Simulation summary

| formula | symmetry | system | experiment | theory | remark | result |
|---|---|---|---|---|---|---|
| BiMgTiP3O12 | R3c | - | - | DFT (r2SCAN) | - | hole effective mass in the ab plane 3.4 m₀; m*h,∥c 6.0 m₀ |
| iridium germanide (Ir3Ge) | I4/mcm | - | - | DFT (r2SCAN) | - | modulus of rigidity 119 GPa; Young's modulus 315 GPa |
| tantalum sulfide (TaS4) | C2/c | T = 300 K | - | r²SCAN+rVV10 | - | cubic anharmonicity of the forces at classical thermal amplitudes as a percentage of the harmonic term 16; % of heat-carrying phonon scattering from 4ph processes 12; coherences' conductivity κC as a percentage of total lattice thermal conductivity 2 |
| Ta-Ir-Ga compound Ta3Ir4Ga | Pmmm | - | - | DFT (r2SCAN) | - | average QTAIM atomic volume of Ta 12.5 Å^3; average QTAIM atomic volume of Ir 18.7 Å^3; average QTAIM atomic volume of Ga 11.4 Å^3 |
| CuMgCr4Se8 | F-43m | at 300 K | - | DFT (r2SCAN) | - | phonon frequency below which 50% of the heat is carried for a grain size of 100 nm 54 cm-1; phonon frequency below which 90% of the heat is carried for a grain size of 100 nm 117 cm-1 |
| SbSBr | Pnma | - | band gap = 2.22 eV | PBE0 | - | computed band gap 3.15 eV |
| perovskite NiKF3 | Pm-3m | - | Néel temperature = 250 K (cubic perovskite), Curie-Weiss temperature = -851 K (fit above 650 K) | r²SCAN+U | - | TN 192 K; mean-field critical temperature 270 K; TCW -290 K; magnon energy bandwidth 69 meV; max. magnon speed 24 km s⁻¹ |
| rubidium potassium beryllium arsenide (Rb2K2BeAs2) | - | (11-20) film, with a thickness of about 8 Å, orientation given in the ordered crystal's own axes | - | HISS | - | EA 2.18 eV |
| lutetium iridium germanide (Lu2IrGe2) | C2/m | - | - | PBEsol+DMFT at 600 K with a fixed double counting | - | magnetic-ion share of the DMFT DOS at the gap edge where that share is smaller (0 if gapless or if a wide band sets the gap) 0.00 % |
| sodium lithium neptunium oxide (Na3LiNp2O6) | P-1 | - | - | r²SCAN shifted to the HSE06 gap | - | energy at which direct absorption first reaches 1 per micrometre 3.32 eV; computed absorption onset relative to the band gap 0.03 eV; energy at which direct absorption first reaches 10 per micrometre 3.39 eV; 589 nm absorption coefficient due to k-conserving transitions 0.00 per μm; photovoltaic efficiency limit of a 0.5 μm film from direct optical transitions 2.2 % |
| melilite-type CdBa2Ge2O7 | - | - | - | DFT (r2SCAN) | - | in-plane (ab) electron effective mass 0.38 m₀; electron effective mass along [001] 0.46 m₀ |
| ScTiAu4Al2 | P4/mmm | - | - | DFT (PBEsol) | without LO-TO splitting | ω_max(Γ) 272 cm-1 |
| Fe-Pd-Bi compound FePd15Bi4 | P4/mmm | - | - | DFT (r2SCAN) | - | density of states at the Fermi energy 0.54 per eV per atom |
| BiMg2O6P | Pnma | T = 600 K | - | DFT (r2SCAN) | - | κ_lat 2.2 W m⁻¹ K⁻¹; monoisotopic lattice thermal conductivity 2.2 W m⁻¹ K⁻¹; lattice thermal conductivity at a grain size of 100 nm 1.9 W m⁻¹ K⁻¹; lattice contribution to the thermal diffusivity 0.72 mm²/s; isochoric heat capacity per unit volume 3.01 MJ/(m³ K); heat-capacity-weighted phonon–phonon linewidth in per cent of frequency 5.9 |
| PdBaTeO6 | P312 | T = 600 K | - | DFT (r2SCAN) | - | phonon frequency below which 50% of the heat is carried for a grain size of 100 nm 86 cm-1; phonon frequency below which 90% of the heat is carried for a grain size of 100 nm 283 cm-1 |
| Mg2Sn4S5Se | Pmm2 | - | - | MACE-MPA-0 (machine-learned potential) | - | formation energy -0.68 eV/atom |
| V-Mn-Ru compound V5MnRu2 | I4/mmm | - | - | DFT (r2SCAN) | - | magnetization M 0.01 μB per atom |
| Ta-Nb-W compound TaNb6W | Amm2 | - | - | DFT (r2SCAN) | - | imaginary part of the interband dielectric function at 0.5 eV 43; imaginary part of the interband dielectric function at 0.75 eV 14; imaginary part of the interband dielectric function at 1 eV 8.8; imaginary part of the interband dielectric function at 1.25 eV 9.9; imaginary part of the interband dielectric function at 1.5 eV 13; imaginary part of the interband dielectric function at 2 eV 19 |
| lanthanum palladium arsenide (LaPdAs) | P-6m2 | - | - | DFT (r2SCAN) | - | density of states at the Fermi energy 0.26 per eV per atom |
| yttrium scandium nitride (Y2ScN3) | Immm | (010) surface plane, Y2ScN3 termination above Y2ScN3 | - | DFT (r2SCAN) | - | computed energy gap at the surface 0.50 eV |
| In4AsPSb2 | I-4 | - | - | SOGGA | - | lowest optical phonon frequency at Γ (imaginary shown as negative) 41.26 cm-1 |
| europium tantalum oxide (Eu2Ta2O7) | Cmcm | - | - | DFT (r2SCAN) | - | plasma frequency 0.95 eV; root-mean-square Fermi velocity 0.94 ×10⁵ m/s; ρ·λ 100 ×10⁻¹⁶ Ω m²; lowest Drude plasma frequency 0.16 eV; ħω_p (max) 1.50 eV; figure of merit ρλ along the optimal transport axis 45.4 ×10⁻¹⁶ Ω m² |
| Zr-Co-Ga compound Zr2CoGa2 | C2/m | - | - | DFT (r2SCAN) | - | V/N 17.3 Å^3/atom |
| Bi2Se2S | R-3m | - | - | HSE06 with spin–orbit coupling | - | maximum hole effective mass over all directions 0.26 m₀; effective hole mass for density of states calculations 0.13 m₀; valence band effective density of states Nv at room temperature 1.2e+18 per cm³ |
| thorium carbide (Th2C3) | I-43d | (321) surface plane | - | DFT (r2SCAN) | perhaps lowered by a distortion | surface formation energy 1.49 J/m² |
| Y-Ir-Ga compound Y4IrGa12 | Im-3m | - | - | DFT (r2SCAN) | metallic, and in good metals electrons carry most of the heat | bulk/shear modulus ratio 1.51; vl 4.83 km s⁻¹; shear wave velocity 2.87 km s⁻¹; average acoustic velocity 3.17 km s⁻¹; ΘD 358 K; minimum lattice contribution to the thermal conductivity 0.84 W m⁻¹ K⁻¹ |
| amorphous Al50Hf50 oxide | - | - | - | r²SCAN+rVV10 | a learned potential made the glass; this method failed its lab check; its conductivities tend to be low | Allen–Feldman thermal conductivity κAF at room temperature 0.910 W m⁻¹ K⁻¹; thermal diffusivity (300 K) 0.357 mm²/s |
| Mg3VN2Se2 | P21/c | - | - | r²SCAN+rVV10 | - | volumetric mass density 3.95 g cm⁻³; decomposition energy ΔEd (compound minus competing phases) 80 meV atom⁻¹; atomization energy per atom 4.46 eV/atom |
| palladium indium arsenide (Pd4InAs) | Pnma | (114) surface plane | - | BEEF-vdW, on RPBE's structures | - | adsorption energy ΔE_ads of CO calculated with the BEEF-vdW functional -1.25 eV |
| Hg3Na2KSbP | R3m | - | - | DFT (r2SCAN) | - | V/N 30.6 Å^3/atom |
| strontium silver aluminum silicide (Sr2Ag3Al4Si) | P-4m2 | - | - | DFT (r2SCAN) | - | average QTAIM atomic volume of Sr 19.2 Å^3; average QTAIM atomic volume of Ag 29.6 Å^3; average QTAIM atomic volume of Al 14.7 Å^3; average QTAIM atomic volume of Si 28.7 Å^3 |
| lead zirconium titanium oxide (Pb3Zr2TiO9) | Cm | - | - | r²SCAN shifted to the HSE06 gap | - | energy at which direct absorption first reaches 1 per micrometre 3.98 eV; computed absorption onset relative to the band gap 0.04 eV; energy at which direct absorption first reaches 10 per micrometre 4.61 eV; 589 nm absorption coefficient due to k-conserving transitions 0.00 per μm; photovoltaic efficiency limit of a 0.5 μm film from direct optical transitions 0.0 % |